First-principles data

Crystal & Space group & Case & expt. & Method & Remark & Result \\
\hline
monoclinic Ag2CdSiTeSe3 & Cm & - & - & r2SCAN + SOC & The undoped crystal's own electrons and holes change the coefficient by 10 μV/K or more up to 10¹⁸ per cm³ at 600 K and up to 10¹⁹ at 900 K, and the second set's often at heavier doping and lower temperature too. Those values, of which some even have their sign reversed, hang on the gap, and on giving electrons and holes the same relaxation time. r2SCAN usually makes a gap too narrow. HSE06 gives these bands a gap of 1.20 eV & undoped Seebeck coefficient (best conducting, 600 K) -196 μV/K; undoped Seebeck coefficient (best conducting, 900 K) -120 μV/K; undoped Seebeck coefficient (second, 600 K) -519 μV/K; undoped Seebeck coefficient (second, 900 K) -350 μV/K; undoped Seebeck coefficient (third, 600 K) -519 μV/K; undoped Seebeck coefficient (third, 900 K) -355 μV/K \\
triclinic C4H4N2O3 & P-1 & P = 3 GPa & C4H4N2O3 (P-1) at ambient pressure: volume = 9.08 Å³/atom (150 K, diffraction) & rVV10 & - & volume 8.0 Å³/atom \\
orthorhombic TlEuI3 & Cmcm & - & - & r2SCAN+rVV10 & - & electrons per atom (filled shells, I 5p) 5.3; band centre from the valence band top (filled shells, I 5p) -3.67 eV \\
tetragonal Zr2MnAl & P4/mmm & - & - & DFT (r2SCAN) & - & nearest neighbours (Zr–Mn) 2.95 Å; nearest neighbours (Zr–Al) 2.98 Å \\
triclinic C16H10Br2O3 & P-1 & - & - & r2SCAN+rVV10 & - & mean Bader basin volume (C) 10.2 Å³; mean Bader basin volume (H) 6.5 Å³; mean Bader basin volume (O) 16.6 Å³; mean Bader basin volume (Br) 36.1 Å³ \\
(010) triclinic CoIn2 surface & P-1 & terminated by In over In, In and 2 Co & - & DFT (r2SCAN) & - & work function 4.40 eV \\
LiBa5Nb4O15 & R-3m & - & - & DFT (r2SCAN) & - & mean Bader basin volume (Li) 3.2 Å³; mean Bader basin volume (Ba) 21.7 Å³; mean Bader basin volume (Nb) 9.2 Å³; mean Bader basin volume (O) 13.3 Å³ \\
lacroixite (NaAl(PO4)F) & - & - & - & DFT (r2SCAN) & - & elastic constant (C44) 47.8 GPa; elastic constant (C55) 97.9 GPa; elastic constant (C66) 85.8 GPa; elastic constant (C15) 31.8 GPa; elastic constant (C25) 6.4 GPa; elastic constant (C35) 0.1 GPa \\
TlO3Cl & R3m & - & - & DFT (LDA) & - & lowest optical phonon at the zone centre (negative if imaginary) 67.17 cm⁻¹; mean electronic relative permittivity 3.734; long-wavelength refractive index (mean over directions) 1.933; birefringence (extraordinary less ordinary index) -0.151 \\
Fe7Co2 & P-3m1 & - & - & r2SCAN+DMFT at 600 K with a fixed double counting & - & magnetic ions' share of the states at the poorer edge of the gap by DMFT, taken as 0 if there is no gap or a wide band sets it 0.00 %; mean lasting moment of the Fe atoms by DMFT 1.88 μB \\
monoclinic Ca2Zn2Sb3 & C2/m & - & - & r2SCAN+rVV10 shifted to the HSE06 gap & - & calculated onset above band gap 0.40 eV; onset of direct absorption at 10 per μm 1.42 eV; direct absorption at 589 nm 18 per μm; efficiency of an ideal solar cell 0.5 μm thick by direct absorption 12.2 % \\
rhombohedral Y2HfFe9 & R-3m & - & - & DFT (r2SCAN) & - & shear modulus 53.9 GPa; Young's modulus 140 GPa; Poisson ratio 0.30; density 7.86 g/cm³; hydrostatic bulk modulus 119 GPa; universal anisotropy index 0.10 \\
Cu4AlSi & Cmcm & - & - & DFT (r2SCAN) & - & states at the Fermi level per eV per atom of its element (Cu 3d) 0.093; states at the Fermi level per eV per atom of its element (Al 3p) 0.34; states at the Fermi level per eV per atom of its element (Si 3p) 0.48 \\
zinc blende aluminum nitride & - & native N interstitial, growth conditions giving the lowest defect formation energy & - & r2SCAN with HSE06 band edges & further charges may be stable & formation energy with Fermi level in mid gap 5.79 eV \\
NiTiTe2 & Cmce & - & - & r2SCAN+rVV10 & - & electrons per atom (filled shells, Ni 3d) 8.9; band centre from the Fermi level (filled shells, Ni 3d) -2.10 eV; electrons per atom (filled shells, Ti 3d) 2.9; band centre from the Fermi level (filled shells, Ti 3d) -2.16 eV; electrons per atom (filled shells, Te 5s) 1.8; band centre from the Fermi level (filled shells, Te 5s) -11.67 eV \\
tetragonal Pb3CdTe4 & P4/mmm & - & - & DFT (PBEsol) & - & lowest optical phonon at the zone centre (negative if imaginary) -28.90 cm⁻¹ \\
monoclinic CsBeInI4 & P21/m & - & - & r2SCAN+rVV10 & - & quadrupole coupling size (Be) 0.052 MHz; highest NQR line (Be) 0.027 MHz; field gradient Vzz (In) 3.90 ×10²¹ V/m²; field gradient's asymmetry (In) 0.12; quadrupole coupling size (In) 72.8 MHz; highest NQR line (In) 12.1 MHz \\
tetragonal silica (SiO2) & I-42d & at a temperature of 600 K & - & DFT (r2SCAN) & - & isochoric heat capacity 2.30 MJ/(m³ K) \\
hexagonal YScGe & P-62m & - & - & DFT (r2SCAN) & - & reflectance (450 nm) 46 %; reflectance (550 nm) 45 %; reflectance (633 nm) 44 %; reflectance (650 nm) 44 % \\
Ti11Ge4N18 & C2/m & - & - & DFT (r2SCAN) & - & density 5.01 g/cm³; energy above competing phases 90 meV/atom; cohesive energy 5.93 eV/atom; states at Fermi level 0.18 per eV per atom \\
sulvanite Cu3VS4 & P-43m & Cl on S's site & - & r2SCAN with HSE06 band edges & - & unpaired electrons (charge +1) 0.00; unpaired electrons (charge 0) 1; unpaired electrons (charge -1) 2 \\
orthorhombic Li2AuAs & Cmcm & - & - & DFT (r2SCAN) & - & volume 17.6 Å³/atom \\
Ba2PtAg2 & C2/m & - & - & DFT (r2SCAN) & - & absorption of a small sphere in water (400 to 700 nm) 22 μm²/μm³; absorption of a small sphere in water (700 to 1350 nm) 8.6 μm²/μm³ \\
orthorhombic ordered Mg0.5Cd0.5Te & Pmc21 & In on the Cd site & - & DD-RSH-CAM & further charges may be stable & transition level above valence band (+1/-1) 2.30 eV; transition level below conduction band (+1/-1) 0.67 eV \\
monoclinic ordered CuAlSe0.5S0.5Te & C2 & - & - & PET-OMat-S (machine-learned potential) & - & shear modulus (Hill average) 25.96 GPa; Young's modulus (Hill average) 67.68 GPa; highest zone-centre vibration of the computed cell 365.6 cm⁻¹; energy of mixing from CuAlSTe and CuAlSeTe in the I212121 structure -1.432 meV/atom; Poisson's ratio (Hill average) 0.303; longitudinal speed of sound in a polycrystal 4.410 km/s \\
orthorhombic CaTmCuSe2S & Cmcm & - & - & DFT (r2SCAN) & - & electron mass (along a) 0.36 m_e; electron mass (along b) 0.88 m_e; electron mass (along c) 1.0 m_e \\
pyrochlore La2Hf2O7 & Fd-3m & - & - & DFT (LDA) & the highest of several & LO phonon at Γ 652 cm⁻¹ \\
monoclinic ZrScRh10 & C2/m & -1.5% [100] uniaxial strain & - & DFT (PBEsol) & - & lowest optical phonon at the zone centre (negative if imaginary) 92.68 cm⁻¹ \\
tetragonal HfNbPd & P4/nmm & at the lattice parameters of HfNbAg & - & DFT (r2SCAN) & - & mean distance to the nearest neighbour 2.781 Å; mean distance from the Pd site to its 14 nearest neighbours 3.071 Å \\
SrSiN2 & I-42d & - & - & DFT (PBEsol) & - & lowest optical phonon at the zone centre (negative if imaginary) 139.8 cm⁻¹; mean electronic relative permittivity 5.189; long-wavelength refractive index (mean over directions) 2.278; birefringence (extraordinary less ordinary index) -0.078 \\
perovskite Ti3AlN & - & - & - & r2SCAN, for the best-conducting or the mean polarisation & above a zero of ε1 at 0.97 eV that is too damped to count & energy of the lowest plasmon for the best-conducting or the mean polarisation 14.42 eV \\
Al4P2AsSb & Amm2 & -0.75% biaxial strain in the (001) plane & - & N12 & - & volume 22.2 Å³/atom \\